Calculated properties

r2SCAN run on ScTiAs2 (space group R-3m) finished: Ti–As nearest-neighbor distance = 2.61 Å, Sc–As nearest-neighbor distance = 2.70 Å
r2SCAN run on rhombohedral magnesium aluminum oxide (space group R3m) finished: modulus of elasticity in shear = 110 GPa, E = 279 GPa, Poisson's ratio ν = 0.27, calculated density = 3.58 g/cm3, B = 200 GPa, elastic anisotropy index Aᵁ = 0.90; vs lab value: MgAl2O4 (Fd-3m): shear modulus 107.8 GPa (293 K, resonant sphere technique), Young's modulus 238 GPa (ceramic), bulk modulus 194 GPa (300 K); MgAl2O4 (spinel, Fd-3m): Poisson's ratio 0.26 (polycrystal), density 3.6 g/cm³ (298 K)
HSE06 run on monoclinic AuLaS₂ (space group C2/m), (010) slab, 4.6 Å film finished: surface ionisation energy = 6.25 eV
r2SCAN run on HfPdAl (space group P-62m) finished: ratio of absorption cross-section to particle volume for a small sphere suspended in water at wavelengths of 400 to 700 nm = 13 μm²/μm³, ratio of absorption cross-section to particle volume for a small sphere suspended in water at wavelengths of 700 to 1350 nm = 3.8 μm²/μm³
r2SCAN run on trigonal In₂Au₄Mg₂Ba₃ (space group P3̄m1) finished: electric field gradient V_zz at In = 19.1 ×10²¹ V/m², η_Q(In) = 0.00, absolute value of the nuclear quadrupole coupling constant of indium = 357 MHz, highest In NQR frequency = 59.4 MHz
r2SCAN run on tetragonal magnesium cobalt hydride, at 300 K finished: percentage ratio of third-order to harmonic forces under classical thermal sampling = 20, 100 × τ_4ph⁻¹/τ_total⁻¹ for heat-carrying modes = 15, tunnelling contribution as a percentage of thermal conductivity = 4
r²SCAN+rVV10 with HSE06 band edges run on 2H-tungsten diselenide, Ga substituting for W (remark: further charges may be stable) finished: zero-phonon line for electron capture in charge state 0 = 0.93 eV, reorganisation energy λ for electron capture by a centre of charge 0 = 0.08 eV, mean phonon energy ħω for electron capture at q = 0 = 19 meV, lower-bound estimate of the Huang–Rhys parameter S for electron trapping in charge state 0 = 4.4, classical barrier for nonradiative electron capture in the 0 charge state = 2.17 eV, luminescence peak if a centre of charge 0 captures an electron radiatively = 0.85 eV
r²SCAN+U run on trigonal InFe₂Ba₃O₈ (space group P3̄m1) finished: energy above the convex hull = 74 meV per atom, calculated density = 5.73 g/cm3
r2SCAN run on tetragonal ordered RuGe₀.₅Si₀.₅ (space group P4/mmm) finished: free-carrier plasma energy without interband screening = 6.23 eV, lowest plasmon energy ħω_pl = 23.34 eV, percentage of solar radiation absorbed by an opaque slab = 45 %, visible transmittance T_vis at a film thickness of 10 nm = 31 %, bandwidth of hyperbolic dispersion = 0.00 eV, average interband contribution to Im(ε) in the 800–2500 nm range = 10
r2SCAN run on hexagonal AuAgSr (space group P6̄m2) finished: bulk elastic modulus = 50 GPa
r²SCAN+U run on trigonal MnSrF₆ (space group P3̄1c) finished: electric field gradient V_zz at Sr = -0.28 ×10²¹ V/m², η_Q(Sr) = 0.00, absolute value of the nuclear quadrupole coupling constant of strontium = 2.09 MHz, highest Sr NQR frequency = 0.348 MHz, electric field gradient V_zz at Mn = -0.25 ×10²¹ V/m², η_Q(Mn) = 0.00
r²SCAN + SOC run on monoclinic La₂O₄ (space group C2/m), electrons finished: S (300 K, doping 1e+18 cm⁻³) = -568 μV/K, S (300 K, doping 1e+19 cm⁻³) = -372 μV/K, S (300 K, doping 1e+20 cm⁻³) = -189 μV/K, S (300 K, doping 1e+21 cm⁻³) = -67 μV/K
r²SCAN + SOC run on chalcopyrite copper gallium disulfide (space group I4̄2d) finished: intrinsic thermopower at 900 K with a scattering rate proportional to the density of states = -687 μV/K
r2SCAN run on tetragonal SnPt₂HfCa (space group I4̄m2), on the lattice of CaTiPt2Sn (remark: without LO-TO splitting) finished: highest optical phonon frequency at Γ = 209 1/cm
LDA run on orthorhombic AlMoTi₂N₂ (space group Imm2), at 4 GPa finished: electronic density of states near the Fermi level (within about 0.2 eV) = 0.636 states/eV per atom
PBEsol run on tetragonal PdRh₂Ti (space group P4/mmm) finished: electron-phonon resistivity at 300 K = 12.7 uOhm cm
r2SCAN run on FrSbBrF3 (space group P-1) finished: ΔH_f = -2.35 eV atom⁻¹
r²SCAN+rVV10 run on TaMoS4 (space group Cmm2) finished: magnetic moment = 0.00 μB/atom
r²SCAN+rVV10 run on orthorhombic ThMnRbSe₃ (space group Cmcm) finished: Mn spin moment magnitude (with SOC) = 3.85 μ_B, total spin moment M_spin with spin–orbit coupling (SOC) = 4.00 μB per formula unit
r2SCAN run on orthorhombic GaFeTi (space group Pnma) finished: calculated density = 6.67 g/cm3, E_coh = 4.39 eV atom⁻¹, density of states at the Fermi energy = 0.568 per eV per atom
r²SCAN+rVV10 and r²SCAN run on monoclinic arsenic(III) oxide (space group P2₁) finished: C46 = 2.5 GPa
r2SCAN run on C15 Ir₂Nd finished: electronic density of states N(E_F) with SO coupling = 0.54 per eV per atom
r2SCAN run on tetragonal IrKCl₂F₄ (space group P4₂/mcm) finished: computed min. direct gap = 0.44 eV, computed energy gap including spin-orbit interaction = 0.12 eV
PBEsol run on trigonal Zn₂Ca₂O₂SeTe (space group P3m1) finished: lowest optical-branch frequency at the BZ center (negative for an imaginary mode) = 47.19 1/cm